formula  space group  method  result  measured
cubic SrSnF₆  Fm3̄m  r2SCAN meta-GGA  highest mode slope 13.1 cm-1/GPa; highest mode Gruneisen parameter 1.10; least Gruneisen parameter of modes from 50 cm-1 -1.6; bulk modulus 52 GPa  -
Heusler Ru₂VGa  -  r2SCAN meta-GGA  highest mode slope 1.8 cm-1/GPa; highest mode Gruneisen parameter 1.81; least Gruneisen parameter of modes from 50 cm-1 1.81; bulk modulus 260 GPa  -
tetragonal ZrSiO₄ (zirconium(IV) silicate)  I4₁/amd  r2SCAN meta-GGA  highest mode slope 5.6 cm-1/GPa; highest mode Gruneisen parameter 1.24; least Gruneisen parameter of modes from 50 cm-1 -5.6; bulk modulus 223 GPa  bulk modulus 227 GPa (zircon, tetragonal, single crystal, high-pressure single-crystal XRD)
B2 YZn  Pm3̄m  r2SCAN meta-GGA  highest mode slope 4.3 cm-1/GPa; highest mode Gruneisen parameter 1.90; least Gruneisen parameter of modes from 50 cm-1 1.9; bulk modulus 65 GPa  bulk modulus 64.2 GPa (single crystal, from single-crystal elastic constants)
V2Cu3Sb4  P63/mmc  r2SCAN meta-GGA  highest mode slope 5.4 cm-1/GPa; highest mode Gruneisen parameter 1.71; least Gruneisen parameter of modes from 50 cm-1 1.2; bulk modulus 97 GPa  -
BaBi6O4(PO4)4  P-1  r2SCAN meta-GGA  highest mode slope 6.3 cm-1/GPa; highest mode Gruneisen parameter 0.38; bulk modulus 63 GPa  -
cubic silver(I) phosphate  -  r2SCAN meta-GGA  highest mode slope 5.4 cm-1/GPa; highest mode Gruneisen parameter 0.51; least Gruneisen parameter of modes from 50 cm-1 0.25; bulk modulus 93 GPa  -
monoclinic RuSi (ruthenium monosilicide)  C2/m  r2SCAN meta-GGA  highest mode slope 3.0 cm-1/GPa; highest mode Gruneisen parameter 2.08; least Gruneisen parameter of modes from 50 cm-1 1.27; bulk modulus 256 GPa  -
orthorhombic RuSb  Pnma  r2SCAN meta-GGA  highest mode slope 2.9 cm-1/GPa; highest mode Gruneisen parameter 1.91; least Gruneisen parameter of modes from 50 cm-1 1.4; bulk modulus 154 GPa  -
Sc3MgRu2  P4/mmm  r2SCAN meta-GGA  highest mode slope 4.0 cm-1/GPa; highest mode Gruneisen parameter 1.01; least Gruneisen parameter of modes from 50 cm-1 0.7; bulk modulus 80 GPa  -
Cu5Ge  Cmmm  r2SCAN meta-GGA  highest mode slope 3.9 cm-1/GPa; highest mode Gruneisen parameter 2.50; least Gruneisen parameter of modes from 50 cm-1 2.0; bulk modulus 151 GPa  -
trigonal GaAlN₂  P3m1  r2SCAN meta-GGA  highest mode slope 4.3 cm-1/GPa; highest mode Gruneisen parameter 1.23; least Gruneisen parameter of modes from 50 cm-1 -0.2; bulk modulus 205 GPa  -
cristobalite silicon(IV) oxide  P4₁2₁2  r2SCAN meta-GGA  highest mode slope -15.4 cm-1/GPa; highest mode Gruneisen parameter -0.19; least Gruneisen parameter of modes from 50 cm-1 -0.24; bulk modulus 15 GPa  bulk modulus 16.4 GPa (Hill average of Brillouin-scattering elastic constants)
monoclinic Ni₃PtSi₄  P2₁/m  r2SCAN meta-GGA  highest mode slope 3.1 cm-1/GPa; highest mode Gruneisen parameter 1.32; least Gruneisen parameter of modes from 50 cm-1 1.2; bulk modulus 183 GPa  -
Bi2W2O9  Pbcn  r2SCAN meta-GGA  highest mode slope 3.1 cm-1/GPa; highest mode Gruneisen parameter 0.20; bulk modulus 68 GPa  -
B2 ScCu  Pm-3m  r2SCAN meta-GGA  highest mode slope 3.8 cm-1/GPa; highest mode Gruneisen parameter 1.87; least Gruneisen parameter of modes from 50 cm-1 1.87; bulk modulus 96 GPa  -
monoclinic Sr₂Sc₂O₅  C2/m  r2SCAN meta-GGA  highest mode slope 4.4 cm-1/GPa; highest mode Gruneisen parameter 0.48; least Gruneisen parameter of modes from 50 cm-1 -1.1; bulk modulus 67 GPa  -
rock salt cadmium(II) telluride  Fm3̄m  r2SCAN+rVV10  highest mode slope 7.1 cm-1/GPa; highest mode Gruneisen parameter 5.20; least Gruneisen parameter of modes from 50 cm-1 5.2; bulk modulus 57 GPa  bulk modulus 68.7 GPa (6-coordinate, high-pressure phase)
triclinic BaY₂Si₂O₇F₂  P1̄  r2SCAN meta-GGA  highest mode slope 5.8 cm-1/GPa; highest mode Gruneisen parameter 0.49; least Gruneisen parameter of modes from 50 cm-1 0.02; bulk modulus 87 GPa  -
orthorhombic Mg₂NiO₄  Imma  r2SCAN+U  highest mode slope 5.5 cm-1/GPa; highest mode Gruneisen parameter 1.25; least Gruneisen parameter of modes from 50 cm-1 -0.32; bulk modulus 160 GPa  -
orthorhombic Li₄TiO₄ (lithium orthotitanate)  Cmcm  r2SCAN meta-GGA  highest mode slope 4.8 cm-1/GPa; highest mode Gruneisen parameter 0.53; least Gruneisen parameter of modes from 50 cm-1 0.06; bulk modulus 86 GPa  -
monoclinic Pb₃Zr₂TiO₉  Cm  r2SCAN meta-GGA  highest mode slope 7.8 cm-1/GPa; highest mode Gruneisen parameter 1.27; least Gruneisen parameter of modes from 50 cm-1 -2.01; bulk modulus 119 GPa  -
tetragonal Zn₃P₂S₈  P4̄n2  r2SCAN meta-GGA  highest mode slope 5.0 cm-1/GPa; highest mode Gruneisen parameter 0.32; least Gruneisen parameter of modes from 50 cm-1 -0.2; bulk modulus 40 GPa  -
trigonal Ba₃MnNb₂O₉ (barium manganese niobate)  P3̄m1  r2SCAN+U  highest mode slope 6.3 cm-1/GPa; highest mode Gruneisen parameter 1.15; least Gruneisen parameter of modes from 50 cm-1 0.0; bulk modulus 142 GPa  -
orthorhombic erbium manganite  -  r2SCAN+U  highest mode slope 4.4 cm-1/GPa; highest mode Gruneisen parameter 1.26; least Gruneisen parameter of modes from 50 cm-1 0.65; bulk modulus 180 GPa  -
hexagonal Hg₃AsSe₄Br  P6₃mc  r2SCAN+rVV10  highest mode slope 1.2 cm-1/GPa; highest mode Gruneisen parameter 0.12; least Gruneisen parameter of modes from 50 cm-1 0.04; bulk modulus 27 GPa  -